Calculated properties

formula & symmetry & case & theory & remark & result & measured \\
\hline
Zn$_{2}$InPN$_{4}$ & Pmn2$_{1}$, #31 & - & r2SCAN & - & vibrational entropy (50 K) 8.0 J/(mol K); vibrational entropy (100 K) 33.6 J/(mol K); vibrational entropy (200 K) 88.8 J/(mol K); vibrational entropy (298 K) 136.8 J/(mol K); vibrational entropy (600 K) 248.8 J/(mol K); vibrational entropy (1000 K) 344.0 J/(mol K) & - \\
CuAlGeTe4 & I-4 & - & r2SCAN+rVV10 & - & vibrational entropy (50 K) 46.9 J/(mol K); vibrational entropy (100 K) 114.8 J/(mol K); vibrational entropy (200 K) 212.8 J/(mol K); vibrational entropy (298 K) 277.2 J/(mol K); vibrational entropy (600 K) 396.2 J/(mol K); vibrational entropy (1000 K) 484.4 J/(mol K) & - \\
Cs2NaSnSb2 & Ibam & - & r2SCAN+rVV10 & - & energy above hull 0.0 meV/atom; cohesive energy 2.50 eV/atom; states at Fermi level 0.23 per eV per atom; unenhanced Sommerfeld coefficient 3.30 mJ/(mol K²); density 4.56 g/cm³; formation energy with spin-orbit coupling -0.546 eV/atom & - \\
CsRb$_{2}$AuO & P4/mmm, #123 & - & r2SCAN+rVV10 & - & energy above hull 56 meV/atom; cohesive energy 2.57 eV/atom; states at Fermi level 0.14 per eV per atom; unenhanced Sommerfeld coefficient 1.70 mJ/(mol K²); density 5.05 g/cm³; formation energy with spin-orbit coupling -0.727 eV/atom & - \\
ScRhPd$_{2}$ & P4/mmm, #123 & - & r2SCAN & - & energy above hull 66 meV/atom; cohesive energy 5.14 eV/atom; states at Fermi level 1.03 per eV per atom; unenhanced Sommerfeld coefficient 9.68 mJ/(mol K²); density 9.74 g/cm³ & - \\
HfMo$_{2}$ & I4/mmm, #139 & - & r2SCAN & - & energy above hull 48 meV/atom; cohesive energy 5.99 eV/atom; states at Fermi level 0.62 per eV per atom; unenhanced Sommerfeld coefficient 4.38 mJ/(mol K²); density 11.87 g/cm³; formation energy with spin-orbit coupling -0.121 eV/atom & HfMo2 (Fd-3m): formation enthalpy -19.2 kJ/mol (powder, high-temperature direct synthesis calorimetry); HfMo2 (phase not stated): density 11.5 g/cm³ (approximate) \\
ordered TiGe$_{0.25}$Si$_{1.75}$ & I2$_{1}$2$_{1}$2$_{1}$, #24 & - & r2SCAN & - & vibrational entropy (50 K) 1.5 J/(mol K); vibrational entropy (100 K) 11.7 J/(mol K); vibrational entropy (200 K) 40.8 J/(mol K); vibrational entropy (298 K) 64.8 J/(mol K); vibrational entropy (600 K) 113.4 J/(mol K); vibrational entropy (1000 K) 150.6 J/(mol K) & - \\
chalcopyrite CuBS$_{2}$ & - & - & PBEsol & - & mean linear thermal expansion coefficient at 300 K 7.057 10⁻⁶/K; mean Grüneisen parameter at 300 K 1.151; heat capacity at constant pressure at 300 K 78.28 J/(mol K); entropy at 298.15 K 81.12 J/(mol K) & - \\
Ba$_{2}$Mg$_{3}$Ag$_{2}$ & C2/m, #12 & - & r2SCAN & - & energy above hull 67 meV/atom; cohesive energy 2.27 eV/atom; states at Fermi level 0.58 per eV per atom; unenhanced Sommerfeld coefficient 9.59 mJ/(mol K²); density 4.38 g/cm³ & - \\
SrAg3Cd2 & P6/mmm & - & r2SCAN & - & energy above hull 2 meV/atom; cohesive energy 2.32 eV/atom; states at Fermi level 0.33 per eV per atom; unenhanced Sommerfeld coefficient 4.74 mJ/(mol K²); density 7.71 g/cm³ & - \\
NbSi & Pnma, #62 & - & PBEsol+DMFT & - & electronic heat capacity coefficient γ 2.988 mJ/(mol K²) & - \\
ZrFe4Ge2 & P42/mnm & - & PBEsol+DMFT & - & electronic heat capacity coefficient γ 53.186 mJ/(mol K²) & - \\
orthorhombic InS & - & - & self-consistent phonons (a learned potential corrected by r2SCAN+rVV10, on DFT's structure as the potential relaxed it when warm) & - & temperature from which it is stable by SCPH in a potential corrected to r2SCAN 0.0 K; anharmonicity σ, without zero-point motion, at 600 K by SCPH in a potential corrected to r2SCAN 0.33; static frequency of the softest mode that doubles the cell at 600 K by SCPH in a potential corrected to r2SCAN 28 cm⁻¹; static frequency of the lowest optical mode at Γ at 600 K by SCPH in a potential corrected to r2SCAN 40 cm⁻¹; lowest static frequency in the superlattice at 600 K by SCPH in a potential corrected to r2SCAN 28 cm⁻¹; vibrational entropy at 600 K by SCPH in a potential corrected to r2SCAN 103.4 J/(mol K) & - \\
Co2Pt & Cmcm & -3.6% uniaxial strain along [100], other dimensions held & PBEsol+DMFT & - & electronic heat capacity coefficient γ 44.70 mJ/(mol K²) & - \\
Ba$_{2}$ZrGeO$_{6}$ & Fm$\bar{3}$m, #225 & - & PET-OMAD-S (machine-learned potential) & - & lowest optical phonon at the zone centre (negative if imaginary) 122.3 cm⁻¹; mean linear thermal expansion coefficient at 300 K 9.339 10⁻⁶/K; mean Grüneisen parameter at 300 K 1.753; heat capacity at constant pressure at 300 K 207.6 J/(mol K); entropy at 298.15 K 219.4 J/(mol K) & - \\
ZnIn2SeS3 & P1 & - & r2SCAN+rVV10 & - & vibrational entropy (50 K) 33.6 J/(mol K); vibrational entropy (100 K) 86.1 J/(mol K); vibrational entropy (200 K) 172.9 J/(mol K); vibrational entropy (298 K) 234.5 J/(mol K); vibrational entropy (600 K) 351.4 J/(mol K); vibrational entropy (1000 K) 439.6 J/(mol K) & - \\
Sc$_{3}$NiAl$_{3}$Si$_{2}$ & P$\bar{6}$2m, #189 & (10$\bar{1}$0) facet, 5.7 Å thick film & PBEsol+DMFT & - & electronic heat capacity coefficient γ 7.848 mJ/(mol K²) & - \\
amorphous Co69Y24B7 & - & - & r2SCAN & a learned potential made the glass & vibrational entropy at 300 K 3.90 k_B per atom; zero-point energy 34.7 meV/atom & - \\
Ca$_{5}$Ge$_{2}$P$_{6}$ & Pbam, #55 & - & r2SCAN & - & isochoric heat capacity (50 K) 61 J/(mol K); isochoric heat capacity (100 K) 172 J/(mol K); isochoric heat capacity (200 K) 268 J/(mol K); isochoric heat capacity (298 K) 296 J/(mol K); isochoric heat capacity (600 K) 317 J/(mol K); isochoric heat capacity (1000 K) 321 J/(mol K) & - \\
TiNb$_{3}$O$_{6}$ & R$\bar{3}$, #148 & - & r2SCAN+U & - & vibrational entropy (50 K) 5 J/(mol K); vibrational entropy (100 K) 30 J/(mol K); vibrational entropy (200 K) 101 J/(mol K); vibrational entropy (298 K) 169 J/(mol K); vibrational entropy (600 K) 319 J/(mol K); vibrational entropy (1000 K) 440 J/(mol K) & - \\
MgFeP$_{4}$O$_{12}$ & C2/c, #15 & - & r2SCAN+U & - & vibrational entropy (50 K) 16 J/(mol K); vibrational entropy (100 K) 63 J/(mol K); vibrational entropy (200 K) 175 J/(mol K); vibrational entropy (298 K) 274 J/(mol K); vibrational entropy (600 K) 508 J/(mol K); vibrational entropy (1000 K) 713 J/(mol K) & - \\
CdPbTe$_{2}$ & R$\bar{3}$m, #166 & - & r2SCAN & - & lowest optical phonon at the zone centre (negative if imaginary) 36.53 cm⁻¹; mean linear thermal expansion coefficient at 300 K 24.29 10⁻⁶/K; thermal expansion coefficient across the c axis at 300 K 22.73 10⁻⁶/K; thermal expansion coefficient along the c axis at 300 K 27.40 10⁻⁶/K; mean Grüneisen parameter at 300 K 2.642; heat capacity at constant pressure at 300 K 104.40 J/(mol K) & - \\
RhAg$_{2}$Zn$_{4}$ & I4/mmm, #139 & - & PBEsol+DMFT & - & electronic heat capacity coefficient γ 5.859 mJ/(mol K²) & - \\
ZnSeO3 & Pbca & - & r2SCAN & - & density at 300 K 4.66 g/cm³; static bulk modulus 46 GPa; bulk modulus at 0 K 44 GPa; bulk modulus at 300 K 42 GPa; heat capacity at constant pressure at 300 K 97.0 J/(mol K); specific heat at 300 K 0.503 J/(g K) & ZnSeO3 (α): density 3.94 g/cm³ \\
Ir$_{2}$Si & Fm$\bar{3}$m, #225 & - & r2SCAN & - & lowest optical phonon at the zone centre (negative if imaginary) 160.4 cm⁻¹; mean linear thermal expansion coefficient at 300 K 6.105 10⁻⁶/K; mean Grüneisen parameter at 300 K 1.967; heat capacity at constant pressure at 300 K 69.57 J/(mol K); entropy at 298.15 K 92.31 J/(mol K) & Ir2Si (Pnma): linear thermal expansion coefficient 9.37 10⁻⁶/K (powder, 298 to 1373 K, high-temperature X-ray diffraction) \\
(In$_{2}$O$_{3}$)$_{0.325}$(WO$_{3}$)$_{0.252}$(SnO$_{2}$)$_{0.238}$(ZnO)$_{0.185}$ glass & - & - & r2SCAN+rVV10 & a learned potential made the glass & vibrational entropy at 300 K 2.62 k_B per atom; zero-point energy 65.5 meV/atom & - \\
CoCu$_{3}$ & P$\bar{6}$m2, #187 & (11$\bar{2}$0) facet, 5.0 Å thick film & PBEsol+DMFT & - & electronic heat capacity coefficient γ 65.88 mJ/(mol K²) & - \\
La$_{2}$Ni$_{3}$Ga$_{4}$Al & P$\bar{4}$m2, #115 & - & r2SCAN & - & energy above hull 87 meV/atom; cohesive energy 4.26 eV/atom; states at Fermi level 0.64 per eV per atom; unenhanced Sommerfeld coefficient 15.1 mJ/(mol K²); density 7.00 g/cm³ & - \\
Gd$_{2}$HfO$_{5}$ & Pnma, #62 & - & r2SCAN & - & isochoric heat capacity (50 K) 31.2 J/(mol K); isochoric heat capacity (100 K) 76.0 J/(mol K); isochoric heat capacity (200 K) 132.8 J/(mol K); isochoric heat capacity (298 K) 160.0 J/(mol K); isochoric heat capacity (600 K) 187.2 J/(mol K); isochoric heat capacity (1000 K) 195.2 J/(mol K) & - \\
Ba2CuF6 & Cmce & - & r2SCAN & - & vibrational entropy (50 K) 30.6 J/(mol K); vibrational entropy (100 K) 91.8 J/(mol K); vibrational entropy (200 K) 198.9 J/(mol K); vibrational entropy (298 K) 275.4 J/(mol K); vibrational entropy (600 K) 423.0 J/(mol K); vibrational entropy (1000 K) 536.4 J/(mol K) & - \\
HfNbRu$_{2}$ & P4/mmm, #123 & - & r2SCAN & - & energy above hull 54 meV/atom; cohesive energy 6.88 eV/atom; states at Fermi level 0.78 per eV per atom; unenhanced Sommerfeld coefficient 7.36 mJ/(mol K²); density 12.08 g/cm³; formation energy with spin-orbit coupling -0.538 eV/atom & - \\
Co3CuAl4 & P3m1 & - & PBEsol+DMFT & - & electronic heat capacity coefficient γ 46.752 mJ/(mol K²) & - \\